Calculated properties

At the DFT (r2SCAN) level, trigonal Cs₃KCd₂F₉ (No. 164) shows an E_form of -2.62 eV/atom.
According to hybrid DFT (HSE06), C14H18N4O2S2Si (C2) has a calculated direct gap Eg^dir of 3.52 eV and a calculated band gap in the presence of spin-orbit coupling of 3.50 eV.
According to DFT (r2SCAN), Ho2O2S (P-3m1) has a strongest infrared line wavenumber of 383 1/cm, a highest infrared intensity among the vibrational modes of 1714 km/mol, a total IR intensity of 3521 km/mol and a highest polar LO phonon frequency of 563 1/cm.
At the DFT-PBEsol level, orthorhombic InAlBSb₃ (No. 44) shows a bulk modulus B0 of 59 GPa.
At the DFT (r2SCAN) level, the (11-1) surface of CuZn2(AsO4)2 (P-1) (ending in O over O and ZnO, from the bulk band edges) shows an E_vac − E_CBM of 6.61 eV.
At the r²SCAN with HSE06 band edges level, F vacancy in Na5Pr4Si4O16F (I-4) (in the growth that favours it most) shows a defect formation energy at the valence band maximum (q = +1) of -4.36 eV, a defect formation energy at the valence band maximum (q = 0) of 0.54 eV and a defect formation energy at the valence band maximum (q = -1) of 6.22 eV.
According to WC, Ta2ZrTiSi4 (Pm) (remark: doubtful: it includes the strain energy of another functional's geometry) has an E_form of -0.68 eV/atom.
At the r²SCAN+rVV10 level, I4/mcm W5Si3(100) on I41/amd CaCrO4(110) shows a shortest interfacial contact distance of 1.95 Å and a dipole-induced potential shift at the interface of -1.04 eV.
According to DFT-PBEsol, HfIrPtAu (Pmmm) has a volume per atom of 16.0 Å³ per atom.
According to r²SCAN+rVV10, Rb2FeCrSe4 (Fddd) has a net magnetic moment μ of 0.00 μB/atom.
At the r²SCAN+U level, monoclinic Ca₂CrReO₆ (No. 14) shows an elastic constant C44 of 94.9 GPa, an elastic constant C55 of 82.6 GPa, an elastic constant C66 of 113 GPa, an elastic constant C15 of -2.7 GPa, an elastic constant C25 of 4.6 GPa and an elastic constant C35 of 3.8 GPa.
According to optPBE-vdW, trigonal BaRhWO₆ (No. 149) has a net magnetic moment μ of 0.11 μB/atom.
According to HSE06 + SOC, p-type transport in monoclinic BiNb₃O₉ (No. 11) has a Seebeck coefficient at 600 K and a carrier concentration of 1e+18 cm⁻³ of 720 μV/K, a Seebeck coefficient at 600 K and a carrier concentration of 1e+19 cm⁻³ of 522 μV/K, a Seebeck coefficient at 600 K and a carrier concentration of 1e+20 cm⁻³ of 324 μV/K and a Seebeck coefficient at 600 K and a carrier concentration of 1e+21 cm⁻³ of 133 μV/K.
At the DFT (r2SCAN) level, orthorhombic SrCuScSe₂S (No. 63) shows a convex hull distance ΔE_hull of 0.0 meV atom⁻¹, a cohesive energy Ec of 4.71 eV/atom and a ρ of 4.95 g/cm^3.
According to DFT (r2SCAN), MnPd3Sb (P4/mmm) has a volume per atom of 16.6 Å³ per atom.
At the r²SCAN+U level, monoclinic K₂Cr₃Cl₂F₆ (No. 14) shows an average QTAIM charge of K of 0.89 e, an average QTAIM charge of Cr of 1.56 e, an average QTAIM charge of Cl of -0.82 e and an average QTAIM charge of F of -0.80 e.
According to DFT (r2SCAN), trigonal Rb₃Pa₂PuO₉ (No. 164) has a spontaneous magnetization of 0.14 T.
According to r²SCAN + SOC, PtCrHfO6 (P42nm) has a magnetization due to electron spin of 0.24 T.
According to DFT (LDA), the (001) face of orthorhombic KLiCu₂Cl₄ (No. 23) (8.0 Å thick film) has a surface ionization potential (IP) of 5.60 eV.
At the r²SCAN+rVV10 shifted to the HSE06 gap level, rhombohedral InS (indium(II) sulfide) (No. 160) shows a calculated energy difference ΔE (absorption onset minus band gap) of 0.08 eV, a direct absorption edge (α = 10 μm⁻¹) of 3.46 eV, an α at 589 nm (direct transitions only) of 2.1 per μm and an ideal solar conversion efficiency of a 0.5 micron thick PV cell without phonon-assisted absorption of 24.9 %.
According to DFT (r2SCAN), hexagonal Ni₃Sn ((0001) in-plane biaxial strain of -0.8%) has a volume per atom of 12.4 Å³ per atom. In experiments on unstrained Ni3Sn (P63/mmc), the volume is 12.89 Å³/atom (diffraction).
At the DFT (r2SCAN) level, ZnGeN2 (P-62m) shows a bulk modulus B0 of 154 GPa.
At the DFT (r2SCAN) level, orthorhombic NiRuZnAl (No. 47) shows an average QTAIM charge of Ni of -0.63 e, an average QTAIM charge of Ru of -1.55 e, an average QTAIM charge of Zn of 0.25 e and an average QTAIM charge of Al of 1.93 e.
At the hybrid DFT (HSE06) level, tetragonal LaSbS₄ (No. 88) shows an E_form of -1.01 eV/atom.
According to DFT (r2SCAN), tetragonal V₄WRu₅ (No. 123) (remark: metallic, and in good metals electrons carry most of the heat) has a Pugh ratio (K/G) of 2.96, a speed of longitudinal sound waves of 6.03 km s⁻¹, a transverse elastic wave velocity vt of 2.91 km s⁻¹, a vm of 3.27 km s⁻¹, a Debye temperature TD of 407 K and a lower limit of lattice thermal conductivity of 1.2 W/(m K).
According to r²SCAN+U, rhombohedral CaFe₂Ti₂(PO₄)₆ (No. 146) (remark: without LO-TO splitting) has an ω_max(Γ) of 1197 1/cm.
At the DFT-PBEsol level, trigonal Hf₂Ni₄ZnGa (No. 149) shows an E_form of -0.54 eV/atom.
At the DFT (r2SCAN) level, monoclinic Cs₂Sb₄O₁₁ (No. 12) shows a convex hull distance ΔE_hull of 0.0 meV atom⁻¹, a cohesive energy Ec of 4.21 eV/atom, a ρ of 5.59 g/cm^3 and a ΔHf (incl. SOC) of -1.680 eV/atom.
At the r²SCAN + SOC level, electrons in CsAuCl4 (C2/c) shows a maximum power factor divided by relaxation time at 300 K of 14 ×10¹⁰ W/(m K² s).
At the DFT (r2SCAN) level, monoclinic Rb₅EuMo₄O₁₆ (No. 10) shows a Nv at 300 K of 3.3e+20 cm⁻³, an energy offset ΔE to the next same-spin valence band of 0.03 eV and an energy offset to the valence-band maximum of the other spin channel of 0.11 eV.
At the RPA@r²SCAN level, tetragonal Ir₃P₂ (No. 115) shows an E_form of -0.27 eV/atom.
At the WC level, cubic VCu₃ (No. 221) shows a net magnetic moment μ of 0.75 μB/atom.